Li4IrGa2 (space group I4/mcm), no spin
functional: DFT-r2SCAN
volumetric mass density: 4.53 g/cc
cohesive energy per atom: 2.91 eV per atom
Fermi-level density of states: 0.45 per eV per atom

hexagonal MnS (manganese sulfide) (space group P6_3/mmc)
functional: DFT-HSE06
computed bandgap energy: 2.45 eV

tetragonal ZnGeO2 (space group P4mm)
functional: rev-vdW-DF2
computed bandgap energy: 1.51 eV

D022 NbGa3
functional: DFT-PBEsol
atomic volume: 15.4 Å³/atom
experiment: volume = 15.69 Å³/atom (diffraction)

body-centered tetragonal zinc oxide(100) surface, 5.5 Å slab
functional: DFT-PBEsol
computed bandgap energy: 1.38 eV
experiment: bulk ZnO (P63mc): band gap = 3.37 eV (300 K)

ZnInGaTe4 (space group I-4)
functional: r2SCAN with spin-orbit coupling
uniaxial spin fraction at the CB edge (r2SCAN): 50 %
valley splitting at the valence band maximum (r2SCAN): 0.000 meV

monoclinic Na2ThGe2O7 (space group C2/c)
functional: DFT-r2SCAN
volumetric mass density: 5.05 g/cc
E_hull (compound itself excluded from the hull): 58 meV per atom
cohesive energy per atom: 5.41 eV per atom

orthorhombic NbOCl3 (niobium oxytrichloride) (space group Imm2)
functional: r2SCAN+D4
volumetric mass density: 2.90 g/cc
E_hull (compound itself excluded from the hull): 8 meV per atom
experiment: NbOCl3 (P42/mnm): density = 3.05 g/cm³